Calculated properties

HSE06 gives scheelite-type BaMoO4 (space group I41/a) (+3% biaxial strain in the (001) plane) a volume of 17.3 Å³/atom. Experiment gives unstrained BaMoO4 (I41/a) a volume of 16.67 Å³/atom (298 K, diffraction).
r²SCAN+rVV10 predicts that Cs2TcI4Cl2 (space group I4/mmm) has a volume of 37.9 Å³/atom.
r²SCAN+U+rVV10 predicts that LiTlFe2Br8 (space group C2/m) has a volume of 31.4 Å³/atom.
r²SCAN+rVV10 predicts that C7H8ClNO3S (space group Cc) has a volume of 10.0 Å³/atom. When it is measured, the volume is 10.41 Å³/atom (173 K, diffraction).
MACE-MPA-0 (machine-learned potential) predicts that CsSnI2Br (space group Pmmm) (started as Pmmm) has a volume of 45.6 Å³/atom.
r²SCAN+D3(BJ) predicts that InSe2 (space group C2/m) has a volume of 26.1 Å³/atom.
r²SCAN+rVV10 gives Ba6SbS4 (space group Cmcm) a volume of 36.1 Å³/atom.
r²SCAN+rVV10 predicts that ScUBr6 (space group C2/m) has a volume of 32.6 Å³/atom.